CaFeSn3 (space group I4mm) / r2SCAN / interband ε2 (3 eV): 13 / interband ε2 (5 eV): 7.0
AgAsSr (space group P63/mmc), p-type transport / HSE06+SOC / highest power factor over relaxation time (300 K): 3.7 ×10¹⁰ W/(m K² s) / highest power factor over relaxation time (600 K): 12 ×10¹⁰ W/(m K² s) / highest power factor over relaxation time (900 K): 23 ×10¹⁰ W/(m K² s)
AuCaGe (space group Imm2) / r2SCAN / volume: 21.0 Å³ per atom [experiment: AuCaGe (Pnma): volume 20.76 Å³/atom (diffraction)]
CuHgInTe3 (space group C2221) / HSE06+D3 / computed least direct gap: 0.81 eV / computed band gap with spin-orbit coupling: 0.54 eV / density: 6.93 g/cm³ / energy above competing phases: 2 meV/atom
NbNi2Si2 (space group I4/mmm) / vdW-DF2 / energy of formation: -0.32 eV per atom
ordered Mg0.5Hg0.5Se0.75Te0.25 (space group R3m) / r2SCAN / energy of formation: -0.76 eV per atom
AuCaNSr2 (space group P4/mmm) / r2SCAN+rVV10 / interband ε2 (3 eV): 5.7 / interband ε2 (5 eV): 5.8
Ag3BiTe4 (space group Pmn21) / r2SCAN+rVV10 / field gradient Vzz (Bi): -1.50 ×10²¹ V/m² / field gradient's asymmetry (Bi): 0.90 / quadrupole coupling size (Bi): 15.4 MHz / highest NQR line (Bi): 2.38 MHz